Calculated properties

r²SCAN run on O32 P1 Pt8 Re1 S6 (P2, no. 3) finished: rigidity modulus = 15 GPa, Young's modulus E = 38 GPa
r2SCAN with HSE06 band edges run on PtBi in contact with β-Ga2O3(100) (remark: this method failed its lab check) finished: electron barrier height = 0.63 eV, hole barrier height = 3.56 eV
r²SCAN run on Ge3 Ni1 P4 (I-42m, no. 121) finished: average Bader volume of Ni = 13.8 Å^3, average Bader volume of Ge = 16.9 Å^3, average Bader volume of P = 21.5 Å^3
r²SCAN run on hafnon (hafnium silicate), (101) face, terminated by Hf over 2 O, from the bulk band edges finished: surface electron affinity = 0.5 eV
r²SCAN run on Ag1 Al2 La1 Pd1 (P4/nmm, no. 129) finished: elastic constant C11 = 143 GPa, elastic constant C12 = 48.6 GPa, elastic constant C13 = 77.2 GPa, elastic constant C33 = 111 GPa, elastic constant C44 = 31.7 GPa, elastic constant C66 = 24.0 GPa
r²SCAN run on Ge1 O3 Y1 (P4_12_12, no. 92) finished: magnetization M = 0.0 Bohr magnetons per atom
HSE run on Ba1 Mn2 O14 P4 (P-1, no. 2) finished: calculated smallest direct band-gap energy Eg,dir = 3.27 eV
r²SCAN run on Mn4 Nb1 V3 (Pmmm, no. 47) finished: ρλ product along the least favorable axis = 13.0 ×10⁻¹⁶ Ω m², charge-current spin polarization Pj = 18 %
r2SCAN+U run on CuPuF6 (P-1) finished: principal EFG component Vzz at the Cu site = -23.7 ×10²¹ V/m², ηQ(Cu) = 0.04, Cu quadrupolar coupling constant CQ (absolute value) = 126 MHz, highest Cu NQR frequency = 63.2 MHz
r2SCAN+rVV10 with HSE06 band edges run on Pm-3m MgPd(110) on F-43m ZnSe(110) (remark: this method failed a lab check: a barrier's change between two metals on one substrate) finished: electron barrier height = 0.60 eV, hole barrier height = 1.75 eV
r²SCAN run on LaBi2O4At (P4/mmm) finished: E_f = -2.0 eV per atom
r²SCAN run on La on BAs(001) finished: interface energy = -2.41 J/m^2
r2SCAN shifted to the HSE06 gap run on Ag1 F5 Ru1 (C2/c, no. 15) finished: b-axis refractive index at 589 nm = 1.89, 589 nm refractive index along an indicatrix axis inclined at 17° to a = 1.96, principal refractive index at 589 nm (axis inclined 20° to c) = 2.12
r2SCAN+rVV10 run on P42/mnm GeO2(100) on C2/m Ga2O3(100), fit 2 finished: work of separation per unit area = 0.711 J/m^2, closest atomic contact across the interface = 1.84 angstrom, interfacial dipole = 1.32 eV
MACE-MPA-0 (machine-learned potential) run on Ti3Ir2NiAl3 (P-62m), +4.5% biaxial strain in the (0001) plane, other dimensions held finished: strain energy per atom = 56.46 meV per atom, mean in-plane normal stress in the tension-positive convention = 12.29 GPa
r²SCAN run on As1 Be1 Na1 (P6_3/mmc, no. 194) finished: V/N = 19 Å^3/atom [experiment: volume 18.85 Å³/atom (diffraction)]
r²SCAN run on B2 Co1 Mo2 (P4/mbm, no. 127) finished: density ρ = 8.78 g cm⁻³, ΔE vs. competing phases = 78 meV per atom, cohesive energy of the solid = 6.06 eV per atom, density of states at the Fermi level = 0.52 per eV per atom
r²SCAN run on B2 ZrPt, (100) face, terminated by a half-occupied layer of Pt over Zr finished: workfunction = 4.5 eV
r2SCAN+rVV10 with HSE06 band edges run on InP(110)/YCuO2(11-22), lattice match 2 finished: Ev(InP) - Ev(YCuO2) = 1.07 eV, Ec(InP) - Ec(YCuO2) = -1.48 eV
r2SCAN+SOC run on Ge2 Ir1 Y1 (Immm, no. 71), hole transport (remark: The undoped crystal's own electrons and holes change the coefficient by 10 μV/K or more up to 10²¹ per cm³ at 300 K, up to 10²¹ at 600 K and up to 10²¹ at 900 K, and the second set's often at heavier doping and lower temperature too. Those values, of which some even have their sign reversed, hang on the overlap, and on giving electrons and holes the same relaxation time. HSE06 gives these bands no gap) finished: thermopower at 600 K for a doping level of 1e+18 cm⁻³ = -10 uV/K, thermopower at 600 K for a doping level of 1e+19 cm⁻³ = -10 uV/K, thermopower at 600 K for a doping level of 1e+20 cm⁻³ = -10 uV/K, thermopower at 600 K for a doping level of 1e+21 cm⁻³ = -11 uV/K
HSE run on rutile titanium dioxide, Nb-vacancy pair (Nb(Ti)–Va(Ti)) (remark: sensitive to the host's soft mode) finished: metastable transition level ε(-/2-) measured from the VBM = 1.31 eV, metastable transition level ε(-/2-) measured down from the CBM = 2.08 eV, metastable transition level ε(2-/3-) measured from the VBM = 0.26 eV, metastable transition level ε(2-/3-) measured down from the CBM = 3.13 eV
r2SCAN+SOC run on P1 Sb1 Sr2 Zn1 (P2_1/m, no. 11) (remark: The undoped crystal's own electrons and holes change the coefficient by 10 μV/K or more up to 10¹⁸ per cm³ at 900 K, and the second set's often at heavier doping and lower temperature too. Those values hang on the gap, and on giving electrons and holes the same relaxation time. r2SCAN usually makes a gap too narrow. HSE06 gives these bands a gap of 0.97 eV) finished: undoped conductivity σ divided by scattering time τ at 600 K = 0.011 ×10¹⁸ per Ω m s, undoped conductivity σ divided by scattering time τ at 900 K = 0.17 ×10¹⁸ per Ω m s
r²SCAN run on Mg2 Pd2 Zn3 (C2/m, no. 12) (remark: metallic, and in good metals electrons carry most of the heat) finished: bulk-to-shear modulus ratio = 3.27, longitudinal wave speed cL = 4.13 km/s, transverse acoustic velocity = 1.92 km/s, Debye-averaged speed of sound = 2.17 km/s, ΘD = 255 K, minimum phonon thermal conductivity = 0.69 W m⁻¹ K⁻¹
HSE run on columbite-type magnesium metavanadate finished: calculated Eg = 3.6 eV